DFT results

Hf3NbFe8 (P3m1) | r²SCAN | volume per atom 14.3 Å³ per atom
BaMg2PtSi (I4mm) | r²SCAN | volume per atom 23.4 Å³ per atom
WMo3Te4S4 (P-6m2) | r2SCAN+rVV10 | volume per atom 21.5 Å³ per atom
Sr2UPuO6 (P2_1/c) | r2SCAN+U | volume per atom 16.0 Å³ per atom
C10H2Cl4F3NO2 (P-1) | r2SCAN+rVV10 | volume per atom 13.5 Å³ per atom [experiment: volume 14.04 Å³/atom (113 K, diffraction)]
Li2SnCl6 (P-31m) | r2SCAN+rVV10 | volume per atom 22.4 Å³ per atom
NaRuO3 (R-3c) | CHGNet 0.3.0 (machine-learned potential) | volume per atom 11.1 Å³ per atom
W3MoN4 (P-6m2) | HSE06 | volume per atom 10.0 Å³ per atom
YWN3 (C2/c), at 5 GPa | GGA-PBEsol | volume per atom 13.7 Å³ per atom
PtPdAgSi (P4mm) | MS-PBEl | volume per atom 14.8 Å³ per atom
CaSnCd2O4 (Pmm2) | r²SCAN | volume per atom 17.8 Å³ per atom
potassium aurate(III) (Cmcm) | r²SCAN | volume per atom 19.1 Å³ per atom [experiment: KAuO2 (Pmmm): volume 15.75 Å³/atom (diffraction)]
SrPdBi2 (Cmcm) | r2SCAN+rVV10 | volume per atom 29.2 Å³ per atom
TiNb2WCo2 (I4mm) | r²SCAN | volume per atom 14.7 Å³ per atom
CaBe2N2 (I4/mcm) | r²SCAN | volume per atom 10.5 Å³ per atom [experiment: volume 10.64 Å³/atom (diffraction)]
K4CdNp3O12 (Im-3m) | r²SCAN | volume per atom 15.4 Å³ per atom